DFT results

At the HSE06+BSE level, orthorhombic Ta2CdO6 [Imm2, no. 44] (in the unit cell of ZnTa2O6) shows a binding energy of the lowest direct exciton of 0.457 eV and a refractive index at 589 nm with excitons of 2.415.

At the r²SCAN+rVV10 level, rhombohedral In2Fr3Br9 [R-3c, no. 167] shows an energy above hull of 0.0 meV/atom, a density of 5.43 g/cm³ and a formation energy with spin-orbit coupling of -1.507 eV/atom.

At the r²SCAN+D3(BJ) level, orthorhombic BaSe3 [Aea2, no. 41] (remark: doubtful: it includes the strain energy of another functional's geometry) shows an energy of formation of -1.21 eV per atom.

According to PBEsol, orthorhombic InGdBa2Te5 [Cmc2_1, no. 36] has a lattice constant a of 4.527 Å, a lattice constant b of 20.032 Å and a lattice constant c of 13.927 Å. Experimentally, it has a = 4.501, b = 20.064, c = 14.078 Å (153 K, diffraction, on the paper's own axes).

According to RPA@r²SCAN, trigonal Ir2RuSi2 [P-3m1, no. 164] (remark: doubtful: it includes the strain energy of another functional's geometry) has an energy of formation of -0.48 eV per atom.

According to PBEsol, the (0001) surface of rhombohedral BeCo7Si3 [R3m, no. 160] has a surface energy of 2.39 J/m².

According to r2SCAN, WC-type MoP (evaluated at temperature T = 600 K) (remark: metallic, and in good metals electrons carry most of the heat; by r2SCAN, their part is 66 W/(m K) at 300 K; the lattice part leaves out scattering by electrons, so may be too high) has a lattice thermal conductivity (a) of 19 W/(m K), a lattice thermal conductivity (b) of 19 W/(m K) and a lattice thermal conductivity (c) of 33 W/(m K).

At the PET-OMat-S (machine-learned potential) level, trigonal SnAl2Fe3 [P-3m1, no. 164] shows a bulk modulus of 155 GPa.

At the r2SCAN level, monoclinic TaLaPbSrO6 [Cm, no. 8] (remark: doubtful) shows a hole mass (harmonic mean over directions) of 2.147 m_e.

At the r²SCAN+rVV10 level, rhombohedral V2Ba3Se8 [R-3m, no. 166] shows a shear modulus of 15.2 GPa, a Young's modulus of 40.4 GPa, a Poisson ratio of 0.33, a density of 5.00 g/cm³, a hydrostatic bulk modulus of 38.6 GPa and a universal anisotropy index of 0.62.

According to r²SCAN with HSE06 band edges, a film of Sc3Si on a-ZrO2 (remark: a learned potential made the glass; doubtful) has a hole barrier of 4.333 eV.

At the r2SCAN level, orthorhombic V2TaSb [Ama2, no. 40] shows a states at the Fermi level of 0.39 per eV per atom.

According to r²SCAN with HSE06 band edges, the hydrogen interstitial in tetragonal Al2S3 [I4_1/amd, no. 141] (under the most favorable growth conditions for the defect) has a formation energy with Fermi level at valence band top (charge +1) of -0.34 eV and a formation energy with Fermi level at valence band top (charge -1) of 3.81 eV.

At the r2SCAN level, tetragonal PtCoFe6 [P4/mmm, no. 123] shows a net moment of 2.40 μB per atom.

According to r²SCAN+rVV10, PbZnSn2Cl8 [P-1] has an energy above hull of 67 meV/atom, a cohesive energy of 3.12 eV/atom, a density of 4.29 g/cm³ and a formation energy with spin-orbit coupling of -1.232 eV/atom.

At the PBEsol level, orthorhombic PtIrSr2Ge6 [Amm2, no. 38] shows a theoretical band gap of 0.00 eV.

According to optB86b-vdW, ceria (CeO2) [Fm-3m] has an isotropic shear modulus of 75.4 GPa, an isotropic Young's modulus of 199 GPa, an isotropic Poisson's ratio of 0.319, an elastic constant C11 of 341 GPa, an elastic constant C12 of 104 GPa and an elastic constant C13 of 104 GPa. In experiments on CeO2 (Fm-3m), the shear modulus is 82.7 GPa (cubic fluorite, ceramic, ultrasonic shear sound speed and XRD density), the Young's modulus is 249 GPa (fluorite, polycrystal, 298 K), the Poisson's ratio is 0.3 (fluorite, 298 K), the C11 is 403 GPa (Brillouin scattering) and the C12 is 105 GPa (fluorite, single crystal, 298 K).

According to r2SCAN, the (10-11) surface of SrCa2Ag2Al7 [R-3m] (ending in half a plane of Sr over Al) has a work function of 2.88 eV.

At the r2SCAN level, hexagonal Co3N shows a field gradient Vzz (Co) of -2.74 ×10²¹ V/m², a field gradient's asymmetry (Co) of 0.09, a quadrupole coupling size (Co) of 27.9 MHz, a highest NQR line (Co) of 5.97 MHz, a field gradient Vzz (N) of -0.42 ×10²¹ V/m² and a field gradient's asymmetry (N) of 0.00.

According to r²SCAN+rVV10, a film of In(101) on hexagonal C(0001), fit 2 has a work of separation of 0.345 J/m², a shortest distance across of 3.61 Å and a contact potential of -0.333 eV.

According to r²SCAN+rVV10, monoclinic HgNaBrF2 [P2_1/m, no. 11] has a nearest neighbours (Hg–F) of 2.18 Å, a nearest neighbours (Na–F) of 2.22 Å and a nearest neighbours (Hg–Br) of 2.51 Å.

At the r2SCAN level, tetragonal Nb5Te4 [I4/m, no. 87] (sheared by +3.38% between the [001] and [100] axes) shows a density of states within about 0.2 eV of the Fermi level of 0.576 states/eV per atom, an energy relative to the unstrained cell of 4.968 meV/atom and a shear stress of 2.119 GPa.

According to PBEsol, rhombohedral LaAuO2 [R-3m, no. 166] has a bulk modulus of 107 GPa.

At the r2SCAN level, monoclinic Mn2AgS4 [P2/m, no. 10] shows a plasma frequency of 2.61 eV, a rms Fermi velocity of 4.13 ×10⁵ m/s, a resistivity times mean free path of 33.4 ×10⁻¹⁶ Ω m², a lowest plasma frequency of 2.31 eV, a highest plasma frequency of 2.79 eV and a resistivity times mean free path along best axis of 29.3 ×10⁻¹⁶ Ω m².